Computed values

We ran r2SCAN on Pd2ZrGe (Cmcm, orthorhombic) and found that its volume is 16.7 Å³ per atom.

We ran r2SCAN+rVV10 with HSE06 band edges on an O-on-P substitution (O(P)) in ordered CdGeAs1.5P0.5 (C2, monoclinic) (defect formation energy minimized over growth conditions) and found that its formation energy with Fermi level in mid gap is 1.88 eV.

We ran r2SCAN on hafnium diphosphide (HfP2) (P4/nmm, tetragonal) and found that its interband ε2 (0.5 eV) is 32, its interband ε2 (0.75 eV) is 21, its interband ε2 (1 eV) is 14, its interband ε2 (1.25 eV) is 9.8, its interband ε2 (1.5 eV) is 10 and its interband ε2 (2 eV) is 24.

We ran r2SCAN on NiPt2 (Cmcm, orthorhombic) and found that its density is 17.8 g/cm³.

When a slab cut parallel to the (001) plane of MoPt6Ni5 (~11 Å slab cut parallel to {110} of the tetragonal parent structure, with Fe occupying the outermost Ni sites) is calculated with PBEsol, the net moment is 0.62 μB per atom.

We ran r2SCAN with HSE06 band edges on a Pb-site vacancy (V(Pb)) in ordered PbZr0.75Ti0.25O3 (P1, triclinic) (Wyckoff 1a (0.24, 0.5, 0.74), at the chemical potential limit that most favors the defect) (remark: further charges may be stable) and found that its formation energy with Fermi level in mid gap is 0.03 eV.

When strontium dioxide (SrO2) (P63/mmc, hexagonal) is calculated with r2SCAN, the net moment is 0.00 μB per atom.

We ran r2SCAN+rVV10 on CaS(100) [Fm-3m] on MoSe2(0001) [P63/mmc], fit 2 and found that its work of separation is 0.346 J/m², its shortest distance across is 3.54 Å and its interface dipole is -0.245 eV.

When CrPt4 (P-1) (-3.6% biaxial strain in the (100) plane) is calculated with LDA, the net moment is 0.00 μB per atom.

We ran r2SCAN+rVV10 on C10H16CdN6NiO2 (C2/c) (remark: without LO-TO splitting) and found that its top optical phonon is 3533 cm⁻¹.

When Ca3HfRh4 (P4/mmm, tetragonal) is calculated with r2SCAN, the elastic constant (C11) is 161 GPa, the elastic constant (C12) is 66.1 GPa, the elastic constant (C13) is 68.6 GPa, the elastic constant (C33) is 124 GPa, the elastic constant (C44) is 41.5 GPa and the elastic constant (C66) is 43.0 GPa.

We ran r2SCAN on orthorhombic LaGaO3 (Pnma) and found that its shear modulus is 89 GPa and its Young's modulus is 229 GPa.

Experimentally, NaF (Fm-3m) has a shear modulus of 31.4 GPa, a Young's modulus of 76.99 GPa (NaCl structure, polycrystal, 298 K, Voigt-Reuss-Hill average of single-crystal constants, from single-crystal elastic constants), a Poisson's ratio of 0.24 (cubic, polycrystal, 293 K), a density of 2.78 g/cm³ (villiaumite) and a bulk modulus of 45.7 GPa. We ran r2SCAN on villiaumite (sodium fluoride) and found that its shear modulus is 35.5 GPa, its Young's modulus is 87.5 GPa, its Poisson ratio is 0.23, its density is 2.88 g/cm³, its hydrostatic bulk modulus is 54.5 GPa and its universal anisotropy index is 0.32.

We ran PBEsol on TiRuGa (P-62m) and found that its energy of formation is -0.56 eV per atom.

When Nb2V2B3 (C2/m, monoclinic) is calculated with PBEsol, the volume is 12.0 Å³ per atom.

We ran r2SCAN+rVV10 on Ca2LaRu (Cmcm, orthorhombic) and found that its states at the Fermi level is 0.68 per eV per atom.

We ran r2SCAN on Na2B2Se7 (C2/c, monoclinic) and found that its r2SCAN gap without the coupling is 1.84 eV.

When LaMg2PtIn (I4mm, tetragonal) is calculated with r2SCAN, the interband ε2 (3 eV) is 9.3 and the interband ε2 (5 eV) is 5.1.

We ran r2SCAN+rVV10 on C14H13CuN3OS (P-1, triclinic) and found that its energy above hull is 199 meV/atom, its cohesive energy is 5.00 eV/atom and its density is 1.72 g/cm³.

We ran HSE06 on the (010) surface of Ba2N2F (C2/c) (8.2 Å film) (remark: doubtful: this k-mesh is coarse for a metal) and found that its surface electron affinity is 1.01 eV.

When C12H11ClN2O8 (C2/c, monoclinic) is calculated with r2SCAN+rVV10, the mean Bader basin volume (C) is 9.3 Å³, the mean Bader basin volume (H) is 4.4 Å³, the mean Bader basin volume (O) is 17.1 Å³, the mean Bader basin volume (N) is 13.1 Å³ and the mean Bader basin volume (Cl) is 5.3 Å³.

When Ga2SbAs (I-42d) is calculated with r2SCAN+SOC, the valence split off energy is 0.52 eV, the valence spin splitting is 0.00 meV, the valence spin splitting coefficient α is 0.09 eV Å and the conduction spin splitting is 0.00 meV.

When a N-site vacancy (V(N)) in SrMg3SiN4 (I41/a, tetragonal) (Wyckoff site 16f, x = 0.05, y = 0.08, z = 0.2) is calculated with HSE06 (remark: further charges may be stable), the transition level above valence band (+3/+2) is 0.46 eV, the transition level below conduction band (+3/+2) is 3.30 eV, the transition level above valence band (+2/+1) is 0.96 eV, the transition level below conduction band (+2/+1) is 2.81 eV, the transition level above valence band (+1/0) is 3.41 eV and the transition level below conduction band (+1/0) is 0.35 eV.

We ran r2SCAN on YNi4P2 (P42/mnm, tetragonal) and found that its field gradient Vzz (P) is 2.56 ×10²¹ V/m² and its field gradient's asymmetry (P) is 0.73.

When Cs2NpI4Cl2 (C2/m, monoclinic) is calculated with r2SCAN+rVV10, the distance to the next valence band of its spin is 0.04 eV.

We ran MACE-MPA-0 (machine-learned potential) on FeWP2 (P-6m2, hexagonal) and found that its shear modulus (Hill average) is 110.7 GPa, its Young's modulus (Hill average) is 288.2 GPa, its highest zone-centre vibration of the computed cell is 402.1 cm⁻¹, its energy relative to the P63/mmc order is 13.35 meV/atom, its Poisson's ratio (Hill average) is 0.302 and its longitudinal speed of sound in a polycrystal is 6.340 km/s.

Measurements on LiGaS2 (Pna21) find a density of 2.94 g/cm³ (calculated X-ray density). We ran r2SCAN on lithium gallium sulfide (LiGaS2) (I-42d, tetragonal) and found that its density is 2.926 g/cm³, its mean distance to the nearest neighbour is 2.319 Å, its lattice constant a is 5.577 Å, its lattice constant c is 10.28 Å and its mean distance from the Li site to its 4 nearest neighbours is 2.428 Å.

We ran r2SCAN+rVV10 with HSE06 band edges on a Cr-on-Cu substitution (Cr(Cu)) in ordered CuInTe1.5S0.5 (C2, monoclinic) (defect formation energy minimized over growth conditions) and found that its formation energy with Fermi level in mid gap is 1.59 eV.

When Hf5Co4Rh (P4/mmm, tetragonal) is calculated with r2SCAN, the magnetisation is 0.33 T and the spin polarisation at Fermi level is 49 %.

When Cs4HClF2 (P2/m, monoclinic) is calculated with HSE06, the calculated least direct gap is 4.48 eV and the calculated band gap with spin-orbit coupling is 4.37 eV.

We ran r2SCAN on ScRuIrSi (F-43m) and found that its reflectance (450 nm) is 40 %, its reflectance (550 nm) is 52 %, its reflectance (633 nm) is 51 % and its reflectance (650 nm) is 52 %.

As measured, RbGeBr3 (Pna21) has a volume of 34.80 Å³/atom (diffraction). When rubidium germanium tribromide (RbGeBr3) (R3m, rhombohedral) is calculated with r2SCAN+rVV10, the volume is 33.6 Å³ per atom.